Laboratory data

According to lab measurements, Zn2BIr2 (Cmcm, Z = 12, diffraction) has a unit cell volume of 764.1 Å³.